MnCr2O4 (space group Fd-3m) by GW (G0W0@r2SCAN) -> theoretical direct band gap 3.62 eV, theoretical band gap including spin-orbit coupling 3.62 eV, separation of the spin-resolved valence band edges E_v↑ and E_v↓ 0.22 eV, energy separation between the spin-up and spin-down conduction band minima 0.00 eV, Z_VBM 0.71, Z factor at the conduction band edge 0.73; vs experiment: band gap 2.5 eV (single crystal, 10 K, optical conductivity onset from reflectivity)